At the LDA+SOC level, Heusler AlCo2Ti (Fm-3m, cubic) (+2% uniaxial strain along [001]) shows a density of states within about 0.2 eV of the Fermi level of 0.873 states/eV per atom, a largest spin moment on one atom of 0.196 μB and a largest orbital moment on one atom, in size of 0.002 μB. As measured, unstrained AlCo2Ti (Fm-3m) has an ordered moment of 0.35 μB (for Co).
At the optB88-vdW level, ordered SnSSe0.5Te0.5 (P3m1, trigonal) shows a density of states within about 0.2 eV of the Fermi level of 0.241 states/eV per atom.